compound, symmetry, functional, mean linear thermal expansion at 300 K in the full quasi-harmonic approximation by r2SCAN [10⁻⁶/K], "share of the positive part of the expansion at 300 K that modes with a negative Grüneisen parameter cancel, by r2SCAN [%]", expt.
Y2SbSe, Pmmn, r2SCAN+rVV10, 12.2, 0.00, -
α-Bi2O3, P21/c, r2SCAN+rVV10, 10.4, 1, "linear thermal expansion coefficient = 11 10⁻⁶/K (powder, 295 to 1003 K, high-temperature X-ray diffraction)"